DFT results

CaRuAs (space group P6̄m2, no. 187) was studied in DFT-HSE06 (remark: doubtful), where its mean carrier speed at the Fermi energy equals 4.220 10⁵ m/s.
silicon pyrophosphate (SiP₂O₇) (space group P2₁/c, no. 14) (T/K = 300) was studied in DFT-r2SCAN, where its cutoff frequency for 50% of the phonon heat transport equals 112 cm⁻¹ and its cutoff frequency for 90% of the phonon heat transport equals 291 cm⁻¹.
Within DFT-r2SCAN, La₂NiScSe₅ (space group Cmc2₁, no. 36) is found to have a shortest Ni–Se bond length of 2.37 Å, a shortest Sc–Se bond length of 2.67 Å and a shortest La–Se bond length of 3.02 Å.
tetragonal YOCl (space group P4/nmm) was studied in DFT-r2SCAN, where its electron DOS effective mass equals 0.56 m_0, its N_C (300 K) equals 1e+19 cm⁻³, its gap to the next-higher conduction band equals 0.14 eV, its effective mass (holes) equals 1.7 m_0, its valence-band density-of-states effective mass equals 4.3 m_0 and its 300 K effective density of valence-band states N_V equals 2.2e+20 cm⁻³.
ZnSe(110) with a PtIn₂(111) overlayer was studied in r2SCAN+rVV10 (remark: this method failed a lab check: work of separation), where its separation work equals 0.697 J/m².
Within DFT-PBEsol, MgAgPt₃Si (space group R3m, no. 160) is found to have a volume of 15.8 Å^3/atom.
CsLuNiSe3 (space group P21/m) was studied in r2SCAN+rVV10, where its formation energy relative to the convex hull equals 53 meV atom⁻¹, its E_coh per atom equals 4.45 eV atom⁻¹ and its mass density equals 5.73 g/cm3.
Within r2SCAN with HSE06 band edges, V_Al in MnAlSi (space group I4mm, no. 107) (under the most favorable growth conditions for the defect) is found to have a defect formation energy of the 0 charge state for E_F at the valence band edge of 5.23 eV, a defect formation energy of the -1 charge state for E_F at the valence band edge of 5.24 eV, a defect formation energy of the -2 charge state for E_F at the valence band edge of 5.28 eV and a defect formation energy of the -3 charge state for E_F at the valence band edge of 5.36 eV.
Within a learned potential, on a structure that the potential relaxed and DFT didn't, ZrTa₂SnC₂ (space group P3̄m1, no. 164) is found to have a volume after relaxation with a machine-learning interatomic potential instead of DFT of 14.78 Å^3/atom, an E_f (MLIP energy and geometry, not DFT-relaxed) of -0.688 eV atom⁻¹ and a MLIP energy above competing phases (MLIP-relaxed structure, no DFT relaxation) of 68 meV atom⁻¹.
RuIn₃ (space group P4₂/mnm, no. 136) (shear strain of +3.6% between the [001] and [110] directions) was studied in LDA (VWN), where its calculated minimum vertical band gap equals 0.562 eV.
trigonal Si₃N₄(101̄0) with a ScF₃(110) overlayer was studied in r2SCAN+rVV10, where its separation work equals 2.68 J/m², its minimum interfacial distance equals 1.65 Å and its interface dipole Δ equals 0.591 eV.
Within DFT-r2SCAN, Ca3Rh2In2 (space group Pbcm) is found to have a N(E_F) of 0.52 per eV per atom.
YAg₆O₈Cl (space group Fm3̄m, no. 225) was studied in DFT-r2SCAN, where its imaginary dielectric function ε_2 (interband only) at 3 eV equals 7.6 and its imaginary dielectric function ε_2 (interband only) at 5 eV equals 1.7.
Within DFT-r2SCAN, Y₃NiPt₂Pb₃ (space group P6̄2m, no. 189) is found to have an imaginary dielectric function ε_2 (interband only) at 3 eV of 20 and an imaginary dielectric function ε_2 (interband only) at 5 eV of 8.2.
CrVO4-type PVO4 (space group Cmcm) (spins up-up-down-down) was studied in optPBE-vdW, where its max. atomic spin moment m_s equals 1.846 Bohr magnetons and its energy relative to the ferromagnetically initialized solution equals -16.75 meV per V atom. In the lab, PVO4 (Cmcm) shows an ordered moment of 0.8 μB (for V, at 2 K, by neutron diffraction, on a powder).
Within vdW-DF-C09, ordered NaMgAs₀.₅P₀.₅ (space group P4̄m2, no. 115) (in the Na₂Cd₂AsP lattice) is found to have an electron effective mass of 0.11 m_0.